Simulation summary

SCAN gives HfRuSn (F-43m) a volume per atom of 20.6 Å³ per atom.

r2SCAN+U predicts that Rb3Mn2Cl2F5 (I4/mmm) has an AFM ordering temperature (T_N) of 36 K, a T_MF of 72 K, a Weiss constant θ of -76 K, a magnon bandwidth of 7.3 meV and a highest magnon speed of 3.0 km/s.

DFT-HSE06 gives the (100) surface of Ta2VRu5 (Pbam) (13.3 Å film) a vacuum work function of 4.03 eV.

r2SCAN+rVV10 predicts that C12H8N4S4Zn (C2/c) has an energy above hull (E_hull) of 239 meV per atom, a cohesive energy per atom of 4.96 eV atom⁻¹ and a density of 1.69 g/cm^3.

DFT-r2SCAN gives InC3O6H3 (R3m) a computed bandgap energy of 3.22 eV.

DFT-r2SCAN predicts that Sr2AgZn3 (Cm) has a C44 of 15.0 GPa, a C55 of 17.1 GPa, a C66 of 15.1 GPa, a C15 of -1.5 GPa, a C25 of 6.3 GPa and a C35 of -1.5 GPa.

DFT-r2SCAN predicts that FeCu (Cmme) has a maximum sphere-projected spin moment of 2.89 μ_B. As measured, Fe0.5Cu0.5 (alloy, Fm-3m) has an ordered moment of 2.35 μB (for Fe, low-temperature saturation magnetization).

DFT-HSE06 predicts that C2H10BGa (P212121) has a computed bandgap energy of 6.62 eV.

DFT-r2SCAN predicts that Au6GaGe2 (C2/m) has an imaginary part of the interband dielectric function at 0.5 eV of 98, an imaginary part of the interband dielectric function at 0.75 eV of 68, an imaginary part of the interband dielectric function at 1 eV of 54, an imaginary part of the interband dielectric function at 1.25 eV of 40, an imaginary part of the interband dielectric function at 1.5 eV of 33 and an imaginary part of the interband dielectric function at 2 eV of 17.

DFT-r2SCAN gives K3Ho(PO4)2 (P21/m) (at 600 K) an a-axis κ_ph within one 100 nm crystallite of 0.70 W m-1 K-1, an intragrain lattice thermal conductivity along b for a grain size of 100 nm of 1.0 W m-1 K-1 and an intragranular κ_lat along the c axis (grain size 100 nm) of 0.93 W m-1 K-1.

DFT-r2SCAN predicts that FeCu3PtPd4 (Fmm2) has a density of states N(E) averaged over approximately E_F ± 0.4 eV of 0.524 states/eV per atom, a DOS spin polarization near E_F of -28.33 %, a maximum local spin moment of 3.459 μ_B and a mixing enthalpy with respect to I4/mmm FePt4Pd4 and I4/mmm FeCu4Pd4 of -28.78 meV per atom.

r2SCAN+D3(BJ) predicts that TaPt2SSe5 (P3m1) (at 2 GPa) has a computed bandgap energy of 0.00 eV.